tetragonal LuIrH [P4/mmm] by r2SCAN+rVV10 → enthalpy of formation -0.74 eV/atom
SrCa3Pd [P4/mmm] by GGA-PBEsol → density ρ 2.79 g/cm³, N(EF) 0.69 per eV per atom
Na2CuAs [P63/mmc] by r2SCAN+rVV10 → density ρ 4.00 g/cm³, energy relative to the most stable decomposition products 97 meV per atom, cohesion energy 2.73 eV/atom
cubic LuScPd2 [Fm-3m] by GGA-PBEsol → computed bandgap energy 0.00 eV
rhombohedral LiZnGaS2 [R3m] by r2SCAN meta-GGA → enthalpy of formation -0.94 eV/atom
α-magnesium hydride by GGA-PBEsol → mean atomic volume 10.0 Å3/atom [measured: volume 10.27 Å³/atom (diffraction)]
SbTeI [P3m1] by HSE06 hybrid DFT → computed bandgap energy 1.22 eV [measured: SbTeI (phase not stated): optical gap 1.25 eV (along c, E parallel to c)]
NbVCl6 [Fdd2] by GGA-PBE → enthalpy of formation -1.27 eV/atom
CdF2 [P-3m1] by r2SCAN+rVV10 → incompressibility 45 GPa [measured: CdF2 (Fm-3m): bulk modulus 106 GPa]
rhombohedral CsPb2BiS4 [R-3m], non-spin-polarized by r2SCAN+rVV10 → mean atomic volume 28.6 Å3/atom
monoclinic Be2GeO4 [P21/c], temperature: 300, bands: hse06, carriers: electrons, doping: 19 by derived from HSE06 and from r2SCAN's bands fitted to HSE06's (with spin-orbit coupling) → computed band gap including spin-orbit coupling 6.41 eV
LiIrSi [Fdd2] by r2SCAN meta-GGA → density ρ 10.50 g/cm³, cohesion energy 5.02 eV/atom, N(EF) 0.05 per eV per atom
rock-salt hafnium nitride by GGA-PBEsol → incompressibility 292 GPa [measured: bulk modulus 306 GPa (rock salt)]
tetragonal TiNbRu2 [P4/mmm] by GGA-PBEsol → enthalpy of formation -0.47 eV/atom
rutile MnF2 [P42/mnm] by r2SCAN+U → mean atomic volume 13.2 Å3/atom [measured: volume 13.11 Å³/atom (diffraction)]
monoclinic PbLaAlS4 [P21], wavelength: 1550 by crystal optics for second-harmonic generation (r2SCAN's bands, shifted to HSE06's gap) → walk-off angle ρ for the best phase-matched direction at 1550 nm 1.1 degrees, birefringence value (Δn) at λ = 1550 nm 0.075, shortest wavelength generated by phase-matched frequency doubling 712 nm
TaVMoC2 [R3m] by GGA-PBE (remark: doubtful: it includes the strain energy of another functional's geometry) → enthalpy of formation -0.43 eV/atom
cubic Ho3Pd8Te4 [Pm-3m] by r2SCAN meta-GGA → density ρ 10.31 g/cm³, N(EF) 0.31 per eV per atom
TiMoH4 [R-3m] by GGA-PBEsol → ρ(300 K) 22.6 micro-ohm cm
RbCdAs [P4/nmm] by HSE06 hybrid DFT → computed bandgap energy 0.82 eV
tetragonal InGaBN3 [I4mm] by GGA-PBE → density ρ 6.270 g/cm³, average nearest-neighbor distance 1.841 Å, a 2.906 Å, lattice constant c 14.89 Å, avg. NN distance at the B site (5 neighbors) 1.982 Å
1T-TaS2 [P-3m1] by optB86b-vdW → density ρ 7.07 g/cm³, energy relative to the most stable decomposition products 21 meV per atom, N(EF) 0.50 per eV per atom [measured: density 7.1 g/cm³ (1s, pycnometry)]
U3Pt4Ge4 [Immm] by r2SCAN meta-GGA → density ρ 14.10 g/cm³, energy relative to the most stable decomposition products 69 meV per atom, cohesion energy 5.71 eV/atom
orthorhombic Rb4SrZnO4 [I222] by r2SCAN meta-GGA → computed bandgap energy 2.35 eV